DFT results

Within r2SCAN+D3(BJ), Al₃InP₄ (P4̄m2) (in the InGa₃P₄ lattice) is found to have an electron effective mass of 0.33 m0.
PbSb₂Te₄ (R3̄m) was studied in DFT-HSE06, where its calculated minimum direct band gap equals 0.61 eV.
H₃NiPr(111) surface (Cmcm) was studied in DFT-r2SCAN, where its surface energy per unit area equals 0.91 J/m2.
TaMo3 (Pm-3m) was studied in EAM (force field) (remark: without LO-TO splitting), where its maximum zone-center phonon frequency (no LO-TO splitting) equals 200 cm⁻¹.
Within linear response in PBEsol, GeLiRuTi (F4̄3m) is found to have an electron-phonon coupling strength of 0.95.
CGe₅Si₂ (P4̄2m) was studied in GFN1-xTB (tight binding), where its polycrystalline longitudinal sound velocity equals 5.596 km s⁻¹, its isotropic aggregate V_S equals 2.955 km s⁻¹ and its Debye temperature from elastic constants equals 357.9 K.
Within DFT (LDA), a neutral Zn-site vacancy (V_Zn) (site 1 of 2) in CdMg₂O₅Zn₂ (Cm) (30-atom cell, chemical potentials of the pure elements) (remark: doubtful: it includes the strain energy of another functional's geometry) is found to have a ΔE_f of 6.27 eV.
CuOSbSe₂Sr (P2₁/m) was studied in DFT-HSE06, where its calculated energy gap equals 1.90 eV.
Within DFT-r2SCAN, BiO₈P₂Y (I4̄m2) is found to have a highest zone-centre vibrational wavenumber excluding the longitudinal-optical (LO) shift of 1055 cm⁻¹, a phonon frequency ω of the strongest Raman-active mode with 120 < ω < 400 cm⁻¹ of 268 cm⁻¹, a Raman efficiency of the most intense line between 120 and 400 cm⁻¹ of 19.1 10⁻⁹ per cm and steradian, a differential Raman cross-section per unit volume summed over all non-LO lines between 120 and 400 cm⁻¹ of 35.0 10⁻⁹ per cm and steradian and a Raman area ratio A_peak/A_total (strongest peak within 120–400 cm⁻¹ over full spectrum) of 9 %.
When SeZr2 (Pnnm) is measured, the volume is 19.98 Å³/atom (diffraction). SeZr₂ (Pnnm) was studied in DFT-r2SCAN, where its volume equals 20.3 Å^3/atom.
When SiZr2 (I4/mcm) is measured, the volume is 19.39 Å³/atom (diffraction). Within SevenNet-l3i5 (machine-learned potential), SiZr₂ (I4/mcm) is found to have a volume of 19.5 Å^3/atom.
CrMoO4 (C2/m) was studied in DFT-r2SCAN, where its volume equals 10.3 Å^3/atom.
As₃Mn₄Sn (Pmmn) was studied in DFT-r2SCAN, where its maximum magnetic moment on an individual atom equals 3.76 μ_B, its net magnetization equals 1.15 T, its absolute value of the spin polarization at E_F equals 19 % and its energy by which FM order is favored over the best competing order equals 21 meV per magnetic atom.
Te₂Tl (P3̄m1) was studied in r2SCAN+rVV10, where its ΔE_f equals -0.01 eV/atom.
Within DFT-r2SCAN, CaCuO₂ (P4/mmm) (under 5 GPa pressure) is found to have a density of states N(E) averaged over approximately E_F ± 0.2 eV of 0.169 states/eV per atom, a mean Fermi speed of 6.881 10⁵ m/s, an isotropically averaged Drude plasma energy of 4.445 eV, an ab-plane unscreened plasma frequency of 5.425 eV, an intraband plasma energy for polarisation parallel to the c axis of 0.633 eV and an orientation-averaged ρλ product of 17.95 10⁻¹⁶ Ω m².
Within r2SCAN+U, Br₃Cl₃CrRu (R3) is found to have a density of 3.98 g/cc and a ΔE vs. competing phases of 40 meV atom⁻¹.
Experiment gives N3Rb (I4/mcm) a formation enthalpy of -0.29 kJ/mol. Within rVV10, N₃Rb (R3̄m) (remark: doubtful: it includes the strain energy of another functional's geometry) is found to have a ΔE_f of -0.15 eV/atom.
Within DFT-HSE06, Na2TiWO6 (P-1) is found to have a volume of 12.3 Å^3/atom.
AcOCl (R-3m) was studied in r2SCAN+rVV10, where its compression modulus equals 33 GPa.
Within DFT-HSE06, NaSe₂TeTl (Cmc2₁) is found to have a calculated minimum direct band gap of 1.07 eV.
Within DFT-PBEsol, MgS₂SeZn₂ (Imm2) is found to have a static relative permittivity of 8.6.
Na₂PdPt₂Se₄ (Fmmm) was studied in r2SCAN+rVV10, where its calculated minimum direct band gap equals 0.12 eV.
Within DFT-r2SCAN, Ac₂CeO₅ (R3̄m) is found to have a net magnetic moment μ of 0.00 μB/atom.
Within DFT-r2SCAN, BaNb₂Se₆W (P6̄) (gap: own, wavelength: 589, thickness: 500) is found to have a calculated energy of the absorption threshold above the fundamental gap of 0.02 eV, a calculated Kane energy parameter of the lowest vertical band-to-band transition of 2.68 eV, a spread of the absorption onset energy E_onset between polarisations of 0.69 eV, an α at λ = 589 nm of 35.51 per μm, a maximum theoretical power conversion efficiency (PCE) of a solar absorber layer 500 nm thick of 32.1 % and a 589 nm refractive index of 4.31.